With r²SCAN+U, we obtain for Cs2Cu3CrF12 in R-3m a nearest neighbours (Cr–F) of 1.90 Å, a nearest neighbours (Cu–F) of 1.91 Å and a nearest neighbours (Cs–F) of 3.13 Å.
With r²SCAN+rVV10, we obtain for K<sub>2</sub>TlUSe<sub>4</sub> (potassium thallium uranium selenide) in P2/m, No. 10 an electron mass (along b) of 3.5 m_e and an electron mass (along c) of 42 m_e.
Calculations on intermetallic ThAu in Cmcm, No. 63 with r2SCAN yield an absorption of a small sphere in water (400 to 700 nm) of 23 μm²/μm³ and an absorption of a small sphere in water (700 to 1350 nm) of 4.9 μm²/μm³.
Calculations on CdZnMn<sub>2</sub>Te<sub>4</sub> (cadmium zinc manganese telluride) in I-42m, No. 121 with HSE06 yield a calculated least direct gap of 2.54 eV and a calculated band gap with spin-orbit coupling of 2.36 eV.
With r2SCAN, we obtain for WPtCu in P4/nmm a volume of 14.2 Å³ per atom.
Calculations on a tetragonal Sn(110)/cubic NbO(100) stack, lattice match 2 with r²SCAN+rVV10 yield a work of separation of 2.51 J/m², a shortest distance across of 2.78 Å and a contact potential of 1.17 eV.
Calculations on a hexagonal WC(10-10)/hexagonal MnBi(10-10) stack with r²SCAN+rVV10 yield a work of separation of 1.59 J/m², a shortest distance across of 2.01 Å and a contact potential of 0.97 eV.
With r²SCAN+U, we obtain for Fr<sub>2</sub>NaMo<sub>3</sub>F<sub>12</sub> (francium sodium molybdenum fluoride) in R-3m, No. 166 a net magnetic moment of 0.50 μB per atom.
Measurements on CuCl (F-43m) find a formation enthalpy of -135 kJ/mol, or -0.7 eV/atom (cubic). Calculations on zinc-blende copper(I) chloride in F-43m, No. 216 with revTPSS yield a formation energy of -0.19 eV per atom.
Calculations on a Cu-on-Zr antisite defect in Cu<sub>2</sub>ZrTe<sub>3</sub> (copper zirconium telluride) in C2/m, No. 12 (in the growth that favours it most) with r²SCAN+rVV10 with HSE06 band edges (remark: further charges may be stable) yield a formation energy with Fermi level at valence band top (charge -2) of 1.38 eV.
With r2SCAN, we obtain for SrW<sub>5</sub>Si<sub>3</sub> (strontium tungsten silicide) in P4/nmm, No. 129 a formation energy of -0.07 eV per atom.
With r2SCAN, we obtain for LaFe<sub>2</sub>Ga<sub>2</sub>B (lanthanum iron gallium boride) in P4/mmm, No. 123 an elastic constant (C11) of 223 GPa, an elastic constant (C12) of 46.3 GPa, an elastic constant (C13) of 56.2 GPa, an elastic constant (C33) of 186 GPa, an elastic constant (C44) of 79.8 GPa and an elastic constant (C66) of 58.4 GPa.
Calculations on Ba<sub>2</sub>ZrF<sub>8</sub> (barium zirconium fluoride) in Pnma, No. 62 (at 300 K) with r2SCAN yield a median free path (heat carriers) of 10 nm, a median speed (heat carriers) of 2.1 km/s and a median lifetime (heat carriers) of 4.1 ps.
With r²SCAN+rVV10, we obtain for C<sub>32</sub>H<sub>30</sub>Cu<sub>2</sub>N<sub>6</sub>O<sub>6</sub> in P-1, No. 2 an energy above hull of 196 meV/atom, a cohesive energy of 5.06 eV/atom and a density of 1.66 g/cm³.
With MGGAC, we obtain for Bi<sub>2</sub>STeCl<sub>2</sub> in P3m1, No. 156 a mean electron effective mass of 0.53 electron masses.
With r²SCAN with spin–orbit coupling, we obtain for p-type transport in GaInZnSe<sub>2</sub>S<sub>2</sub> in P1, No. 1 a Seebeck coefficient at 600 K (doping 1e+18 per cm³) of 685 μV/K, a Seebeck coefficient at 600 K (doping 1e+19 per cm³) of 488 μV/K, a Seebeck coefficient at 600 K (doping 1e+20 per cm³) of 296 μV/K and a Seebeck coefficient at 600 K (doping 1e+21 per cm³) of 136 μV/K.
Calculations on intermetallic ScZr<sub>3</sub>Al<sub>8</sub> in R3m, No. 160 with r2SCAN (remark: metallic, and in good metals electrons carry most of the heat) yield a bulk over shear modulus of 1.17, a longitudinal sound speed of 7.66 km/s, a transverse sound speed of 4.84 km/s, a mean sound speed of 5.32 km/s, a Debye temperature of 609 K and a minimum lattice thermal conductivity of 1.4 W/(m K).
Calculations on monoclinic Ta<sub>2</sub>O<sub>5</sub>(111) covered by hexagonal NbSe<sub>2</sub>(0001) with r²SCAN+rVV10 with HSE06 band edges (remark: this method failed a lab check: a barrier's change between two metals on one substrate) yield an electron barrier of 2.36 eV and a hole barrier of 2.33 eV.
Calculations on electrons in Mg3CdS4 in P-43m with HSE06 with spin–orbit coupling yield a highest power factor over relaxation time (300 K) of 2.1 ×10¹⁰ W/(m K² s), a highest power factor over relaxation time (600 K) of 5.6 ×10¹⁰ W/(m K² s) and a highest power factor over relaxation time (900 K) of 10 ×10¹⁰ W/(m K² s).
In experiments on CaSnO3 (GdFeO3-type perovskite, Pnma), the bulk modulus is 163 GPa (isothermal, from high-pressure compression). In experiments on CaSnO3 (Pnma), the shear modulus is 88 GPa (powder, ultrasonic interferometry). In experiments on CaSnO3 (perovskite type, Pnma), the density is 5.572 g/cm³ (X-ray cell volume). With r2SCAN, we obtain for CaSnO3 in R-3 a shear modulus of 61.5 GPa, a Young's modulus of 161 GPa, a Poisson ratio of 0.31, a density of 5.14 g/cm³, a hydrostatic bulk modulus of 134 GPa and a universal anisotropy index of 0.41.
Calculations on Na<sub>6</sub>Mn<sub>3</sub>Br<sub>14</sub> (sodium manganese bromide) in P3, No. 143 with r²SCAN+U+rVV10 yield an effective density of valence states at 300 K of 3.5e+20 per cm³, a distance to the next valence band of its spin of 0.00 eV and a distance to the valence top of the other spin of 0.18 eV.
Calculations on Pt2Cu3Au3 in Immm with r2SCAN yield a nearest neighbours (Pt–Cu) of 2.64 Å and a nearest neighbours (Cu–Au) of 2.68 Å.
Calculations on LaY2Te4 in Cmcm with r²SCAN+rVV10 yield a mean Bader basin volume (La) of 24.5 Å³, a mean Bader basin volume (Y) of 16.6 Å³ and a mean Bader basin volume (Te) of 43.4 Å³.
With r²SCAN+rVV10 with HSE06 band edges, we obtain for S-site Cl in 1T-platinum disulfide in P-3m1, No. 164 a transition level above valence band (+1/0) of 0.69 eV and a transition level below conduction band (+1/0) of 0.54 eV.